orthorhombic RhPd$_{3}$As$_{2}$ (rhodium palladium arsenide) in Ibam
functional: r2SCAN
unscreened Drude plasma energy: 3.78 eV
lowest principal unscreened plasma frequency: 2.80 eV
lowest plasmon energy: 15.75 eV
plasmonic quality factor −ε$_{1}$/ε$_{2}$ at 633 nm: 0.01
solar absorptivity of the opaque material: 46 %
T$_{lum}$ (film thickness 10 nm): 28 %

(116) tetragonal Hf-Co-Rh-Bi compound Hf$_{3}$CoRh$_{2}$Bi$_{3}$ surface in I$\bar{4}$m2, non-spin-polarized
functional: r2SCAN
surface energy γ: 1.50 J/m2

triclinic C$_{13}$H$_{9}$AuCl$_{3}$N in P$\bar{1}$
functional: r2SCAN+rVV10
convex hull distance ΔE$_{hull}$: 206 meV atom⁻¹
cohesive energy per atom: 5.04 eV/atom
ρ: 2.49 g/cc
DFT+SOC formation energy: -0.084 eV/atom

calcium ferrite-type SrIn$_{2}$O$_{4}$
functional: r2SCAN+rVV10, without spin-orbit coupling, over all directions
m$_{e}$*: 0.28 m0

monoclinic Cs$_{4}$Fe$_{2}$O$_{5}$ (cesium iron oxide) in C2/c
functional: r2SCAN+U
effective hole mass along a direction tilted 8° from the normal to the b–c plane: 11 m0
m$_{h}$* (8° from c): 14 m0
m$_{h}$* along b: 25 m0

tetragonal Mn-Pd-Au compound MnPd$_{4}$Au$_{4}$ in I4/mmm
functional: r2SCAN
mean Mn Bader volume: 10.7 Å^3
mean Pd Bader volume: 15.6 Å^3
mean Au Bader volume: 17.7 Å^3

monoclinic K$_{3}$SnAs$_{3}$ (potassium tin arsenide) in Cm
functional: r2SCAN+rVV10
reflectance at a wavelength of 450 nm: 33 %
reflectance at a wavelength of 550 nm: 30 %
reflectance at a wavelength of 633 nm: 27 %
reflectance at a wavelength of 650 nm: 26 %

monoclinic Mg$_{2}$FeSbO$_{6}$ in P2$_{1}$/m
functional: r2SCAN+U
formation enthalpy: -2.19 eV/atom

MgIn3Sc4Ni2 in Amm2
functional: r2SCAN
formation enthalpy: -0.37 eV/atom

rhombohedral Sr-Sc-Pt compound SrSc$_{2}$Pt$_{9}$ in R$\bar{3}$m
functional: r2SCAN
volume-normalized absorption cross section of a small nanosphere in water (400–700 nm): 13 μm²/μm³
volume-normalized absorption cross section of a small nanosphere in water (700–1350 nm): 3.8 μm²/μm³

Sr5V3O12Cl in P63/m
functional: r2SCAN
density of states effective mass for electrons: 15 m0
N$_{c}$ at 300 K: 1.5e+21 cm^-3
CB1–CB2 separation: 0.00 eV
hole eff. mass: 17 m0
density of states effective mass of holes: 16 m0
effective density of states for holes at T = 300 K: 1.7e+21 cm^-3

GeO2 in Pbcn
functional: HSE06
calculated direct gap E$_{g}$^dir: 4.07 eV
ρ: 6.29 g/cc
ΔE vs. competing phases: 20 meV atom⁻¹
observed: GeO2 (rutile, P42/mnm): band gap 4.68 eV (10 K, optical absorption); GeO2 (tetragonal, P42/mnm): density 6.239 g/cm³ (298 K)